First-principles data

Within revPBE+D3(BJ), the (110) surface plane of zincblende AlP (F-43m) (7.8 Å thick layer) is found to have a surface electron affinity of 4.21 eV. Within r2SCAN meta-GGA, Sr2LaAlO5 (Pna21) is found to have a crystal density of 5.32 g/cm^3, an energy relative to competing phases of 14 meV per atom and an E_coh per atom of 6.14 eV/atom. TeI (Cm) was studied in optB86b-vdW, where its energy relative to competing phases equals -9 meV per atom. Cs2MgSnH6 (Fm-3m) was studied in HSE06 hybrid DFT, where its formation energy equals 0.00 eV/atom. Within DFT (PBEsol), MgCdO2 (P4/mmm) is found to have a crystal density of 6.043 g/cm^3, a nearest-neighbor distance averaged over all atoms of 2.262 Å, an average bond length from Cd to its 6 closest atoms of 2.263 Å and an average bond length from Mg to its 6 closest atoms of 2.263 Å. Li2CaHfO4 (C2/m) was studied in DFT (PBEsol), where its calculated energy band gap equals 3.86 eV. ordered SnSe0.5S0.5 (Pmc21) was studied in r2SCAN, averaged at 300 K, where its direction-averaged hole mass equals 0.37 m_0. Experimentally, AuSn2 (Pbca) has a volume of 23.88 Å³/atom (diffraction). Within DFT (PBEsol), AuSn2 (Fm-3m) is found to have a volume of 24.8 Å^3/atom. Within DFT (PBEsol), CaMgPd2H6 (R32) is found to have a crystal density of 5.00 g/cm^3 and a density of states at the Fermi level of 0.12 per eV per atom. Rb2PbCuBr6 (C2/c) was studied in r2SCAN+rVV10, where its volume equals 33.8 Å^3/atom. Within r2SCAN meta-GGA, Sc6FeSb2 (P-62m) is found to have a crystal density of 4.73 g/cm^3, an energy relative to competing phases of 19 meV per atom, an E_coh per atom of 4.38 eV/atom and a density of states at the Fermi level of 0.65 per eV per atom. As measured, GaSb (P63mc) has a band gap of 0.84 eV (nanostructure, monochromated valence EELS onset). wurtzite GaSb (P63mc) was studied in GW (G0W0 from PBE), where its calculated min. direct gap equals 0.677 eV. Within r2SCAN meta-GGA, Cu11S8 (R3m) is found to have a crystal density of 5.23 g/cm^3, an energy relative to competing phases of 37 meV per atom, an E_coh per atom of 3.73 eV/atom and a density of states at the Fermi level of 0.61 per eV per atom. GaB2F7 (P1) was studied in r2SCAN+rVV10, where its magnetic moment equals 0.00 Bohr magnetons per atom. Within DFT (PBE), RhPS4 (C2/m) is found to have a volume of 23.8 Å^3/atom. Y2PtTl (P4/mmm) was studied in r2SCAN meta-GGA, where its crystal density equals 9.90 g/cm^3, its energy relative to competing phases equals 46 meV per atom, its E_coh per atom equals 4.88 eV/atom and its density of states at the Fermi level equals 0.51 per eV per atom.